## Mn$_3$Rh$_4$Si [I4/mmm]
DFT (r2SCAN) results
net spin moment: 1.7 μ_B/atom

## antifluorite potassium chloroplatinate(110) slab, terminated by 2 Cl, with K2PtCl2 beneath
r²SCAN+rVV10 results
occupied surface-state energy relative to the VBM: 0.19 eV
tensile surface stress τ averaged over in-plane directions: 0.0 N/m

## Bi$_3$ScO$_6$ [R$\bar{3}$]
AMSET without the carriers' screening of phonons (r²SCAN's bands fitted to HSE06's, with spin-orbit coupling) results
ratio of POP to total scattering rate for electrons in the pristine crystal at room temperature: 99 %
AMSET n-type PF_best/PF_worst at room temperature and the optimal doping for the best axis: 1.8
peak n-type thermoelectric power factor S²σ at room temperature along the most favorable axis, from AMSET: 2.2 μW/(cm K²)
electrical conductivity σ calculated with AMSET for 10¹⁹ cm⁻³ electron doping at room temperature: 15 S/cm
μ$_n$ from AMSET at room temperature and 10¹⁹ electrons/cm³: 9 cm²/Vs

## Ba$_2$YB$_{18}$ [P4/mmm]
DFT (r2SCAN) results
modulus of elasticity in shear: 122 GPa
Young's modulus: 292 GPa
Poisson ratio: 0.20
mass density: 4.16 g/cm3
incompressibility K: 161 GPa
universal anisotropic index: 1.0

## Mg$_7$FeSi$_4$O$_{16}$ [P$\bar{1}$], at 600 K
r²SCAN+U results
lattice contribution to the thermal conductivity along a within one grain of size 100 nm: 4.5 W m-1 K-1
grain-interior phonon thermal conductivity parallel to b at 100 nm grain size: 4.2 W m-1 K-1
lattice thermal conductivity κ$_L$ of an individual 100 nm crystallite along the c axis: 2.2 W m-1 K-1

## Li5CeTe4 [Immm]
r²SCAN+rVV10 results
electron effective mass along [100]: 6.1 mₑ

## T2-MgAl$_2$C$_2$
hybrid DFT (HSE06) results
computed band-gap energy: 2.5 eV

## AlNSeBr$_3$ [P2$_1$/c]
r²SCAN+rVV10 results
energy above the ground-state hull: 184 meV atom⁻¹
atomization energy per atom: 3.27 eV per atom
mass density: 3.60 g/cm3

## Sb$_2$Te$_3$ [Pnma]
r²SCAN+rVV10 results
K$_0$: 24 GPa
measured: Sb2Te3 (R-3m): bulk modulus 30.2 GPa (powder, high-pressure X-ray diffraction)

## Ta3Nb6W [P21/m]
DFT (r2SCAN) results
per-atom electron population of the occupied Ta(5d) states: 3.9
occupied Ta 5d band centre relative to E$_F$: -1.67 eV
per-atom electron population of the occupied Nb(4d) states: 4.3
occupied Nb 4d band centre relative to E$_F$: -1.76 eV
per-atom electron population of the occupied W(5d) states: 4.9
occupied W 5d band centre relative to E$_F$: -1.93 eV

## Sr$_2$TcO$_4$ [I4/mmm]
DFT (r2SCAN) results
K$_0$: 142 GPa

## Fr$_4$Pd(PO$_4$)$_2$ [P$\bar{1}$]
r²SCAN with spin–orbit coupling results
valence-band spin splitting: 0.00 meV
valence-band spin-splitting constant: 0.00 eV Å
conduction-electron spin splitting: 0.00 meV
spin-splitting strength α in the conduction band: 0.00 eV Å

## Fr$_2$SrTa$_2$O$_7$ [I4/mmm]
DFT (r2SCAN) results
per-atom electron population of the occupied Ta(5d) states: 2.4
VBM-referenced center of mass of the occupied Ta 5d partial DOS: -3.62 eV
per-atom electron population of the occupied O(2p) states: 5.0
VBM-referenced center of mass of the occupied O 2p partial DOS: -2.19 eV

## In$_{0.5625}$Ga$_{0.4375}$As$_{0.8125}$Sb$_{0.1875}$/Al$_{0.625}$Ga$_{0.375}$As$_{0.75}$Sb$_{0.25}$ heterojunction, strained to InP (001)
HSE06 with spin–orbit coupling results
conduction band discontinuity ΔE$_c$ (positive if higher in the second layer): 0.844 eV
valence band discontinuity ΔE$_v$ (positive if higher in the first layer): 0.218 eV
computed bandgap of the first layer: 0.407 eV
computed bandgap of the second layer: 1.469 eV

## SrAu$_4$Al$_4$ [I4/m]
DFT (r2SCAN) results
V$_{zz}$ at the Sr nucleus: 6.57 ×10²¹ V/m²
EFG asymmetry parameter η at the Sr site: 0.00
magnitude of the Sr quadrupole coupling constant: 48.4 MHz
max. NQR freq. (Sr): 8.07 MHz
V$_{zz}$ at the Al nucleus: -1.35 ×10²¹ V/m²
EFG asymmetry parameter η at the Al site: 0.92

## C36 MgNi$_2$ [P6$_3$/mmc]
r²SCAN+rVV10 results
lowest Drude plasma frequency in any crystal direction: 2.26 eV
largest principal value of the plasma frequency tensor: 3.88 eV
ħω_p,a: 3.88 eV
b-axis plasma energy ħω_p: 3.88 eV
ω$_p$,c: 2.26 eV
square root of the Fermi-surface average of v_F²: 2.71 10⁵ m/s

## Ba$_6$Au$_5$As [Immm]
DFT (r2SCAN) results
D(E$_F$): 0.71 per eV per atom

## Ga$_3$SbN$_2$ [Cmc2$_1$]
DFT-PBEsol results
lowest optical phonon frequency at Γ (imaginary shown as negative): 78.24 cm^-1

## MgSc8S4 [I4/m]
DFT (r2SCAN) results
average QTAIM charge of Mg: -1.15 e
average QTAIM charge of Sc: 1.09 e
average QTAIM charge of S: -1.90 e

## K$_3$Cr$_2$Cl$_9$ [P6$_3$/m]
r²SCAN+U+rVV10 results
average QTAIM charge of K: 0.89 e
average QTAIM charge of Cr: 1.63 e
average QTAIM charge of Cl: -0.66 e

## MgV$_2$Te$_4$ [C2/m]
MACE-MPA-0 (machine-learned potential) results
lowest optical phonon frequency at Γ (imaginary shown as negative): 67.93 cm^-1

## SrRh$_3$Ge$_2$ [Imma]
DFT (r2SCAN) results
width of the photon-energy range with hyperbolic dispersion: 0.00 eV
mean interband ε″ (800–2500 nm): 21

## GaTeF [Pm]
hybrid DFT (HSE06) results
computed E$_g$^dir: 2.92 eV
computed energy gap including spin-orbit interaction: 2.62 eV
computed lowest direct energy gap with spin–orbit effects: 2.67 eV

## RbPb$_2$NpI$_8$ [P2/m]
r²SCAN+U results
energy above the ground-state hull: 56 meV atom⁻¹
mass density: 5.08 g/cm3

## LaCuP2 [Fmm2]
DFT (r2SCAN) results
unscreened Drude plasma frequency ħω_p: 3.14 eV
lowest of the three principal unscreened plasma energies: 0.98 eV
lowest plasmon energy: 15.49 eV
solar absorptance at zero transmittance: 57 %
daylight transmission at 10 nm thickness: 33 %
width of the photon-energy range with hyperbolic dispersion: 0.62 eV

## TlCuMn$_2$Cl$_8$ [P$\bar{3}$]
r²SCAN+U+rVV10 results
300 K effective density of valence-band states N$_V$: 1.1e+20 per cm³
energy offset ΔE to the next same-spin valence band: 0.07 eV
magnitude of the VBM offset between spin channels: 0.51 eV

## FeRh3 [I4/mmm]
DFT (r2SCAN) results
remark: metallic, and in good metals electrons carry most of the heat
K/G: 2.03
speed of longitudinal sound waves: 5.98 km s⁻¹
v$_t$: 3.26 km s⁻¹
average acoustic velocity: 3.63 km s⁻¹
Debye temperature: 454 K
minimum lattice thermal conductivity κ$_{min}$: 1.2 W m-1 K-1

## Ce$_2$HfVN$_5$ [Cmc2$_1$]
DFT (r2SCAN) results
per-atom electron population of the occupied Ce(5d) states: 1.6
occupied Ce 5d band centre relative to E$_F$: -3.81 eV
per-atom electron population of the occupied Ce(4f) states: 1.0
occupied Ce 4f band centre relative to E$_F$: -1.32 eV
per-atom electron population of the occupied Hf(5d) states: 2.0
occupied Hf 5d band centre relative to E$_F$: -3.96 eV

## YTi$_3$N$_5$ [Pnna]
DFT (r2SCAN) results
E$_f$: -1.8 eV per atom

## amorphous Si3N4, interstitial K
hybrid DFT (HSE06) results
remark: this method failed its lab check in oxides; a learned potential made the glass; the carrier often lies away from the defect
CTL standard deviation across sites, (+1/0), relative to E$_{VBM}$: 0.23 eV

## RuBrF$_3$ [Cmmm]
r²SCAN+rVV10 results
net spin moment: 0.0 μ_B/atom

## Ba$_6$Sb$_2$P [P2$_1$/c]
r²SCAN+rVV10 results
energy above the ground-state hull: 58 meV atom⁻¹
atomization energy per atom: 3.56 eV per atom
mass density: 4.53 g/cm3
spin-orbit-corrected formation energy per atom: -1.060 eV per atom